DFT results

According to HSE06, MgZnO2 in #115 has a theoretical band gap of 3.68 eV. In experiments on Mg0.5Zn0.5O (alloy), the band gap is 4.5 eV (film).
At the r2SCAN level, Ta2B (ditantalum boride) in #140 shows a theoretical band gap of 0.00 eV. When Ta2B (I4/mcm) is measured, the band gap is 0 eV (C16 (Al2Cu type), a metal, no gap).
At the HSE06 level, CaRhO6Br in #149 (under biaxial strain of +2.4% in the (0001) plane, other dimensions fixed) shows a theoretical band gap of 2.37 eV.
At the r2SCAN level, Na3(CO3)Cl in R-3c shows a theoretical band gap of 4.95 eV.
According to PBE0, Ru2TiSi in #225 has a theoretical band gap of 1.34 eV. Experiment gives it a band gap of 0.24 eV (polycrystal).
According to HSE06, Na3TaSe2S2 in Fmm2 has a theoretical band gap of 2.68 eV.
According to r2SCAN, Sc3PtGe3 in #12 has a theoretical band gap of 0.00 eV.
According to LDA, C20H14N4 in #2 (at 1.5 GPa) has a theoretical band gap of 1.83 eV.
At the HSE06 level, Nb12O29(SeO4) in #5 shows a theoretical band gap of 3.47 eV.
At the r2SCAN+rVV10 level, Sr2RhO3 in #71 shows a theoretical band gap of 0.17 eV.
At the r2SCAN level, V3CSe in Cmcm shows a theoretical band gap of 0.00 eV.
According to B3LYP, rutile SnO2 in P42/mnm (+3% biaxial strain in the (100) plane) has a theoretical band gap of 2.81 eV. Measurements on unstrained SnO2 (P42/mnm) find an optical gap of 3.63 eV (powder, diffuse reflectance).